DFT results

When CsYBeSe3 in Cmcm is calculated with DFT-HSE06, the calculated band gap is 3.0 eV. We ran DFT-HSE06 on TiI2F2 in R3, #146 and found that its calculated least direct gap is 2.04 eV. When KNaTe in P4/nmm, #129 is calculated with DFT-PBEsol, the long-wavelength refractive index (mean over directions) is 2.092. We ran DFT-PBEsol on rock-salt strontium sulphide and found that its volume is 27 Å³/atom. In experiments on it, the volume is 27.27 Å³/atom (diffraction). We ran DFT-PBE on VCrB in Cmcm, #63 and found that its density is 6.32 g/cm³, its energy above competing phases is 52 meV/atom, its cohesive energy is 5.79 eV/atom and its states at Fermi level is 0.46 per eV per atom. We ran r2SCAN+rVV10 on K2CuCl3 in Pnma and found that its magnetic moment is 0.0 μB/atom. We ran DFT-r2SCAN on U2B2C in I4/mmm, #139 and found that its magnetic moment is 0.0 μB/atom. When HgIn2GeTe4 in I-42m is calculated with r2SCAN+rVV10, the formation energy is -0.1 eV/atom.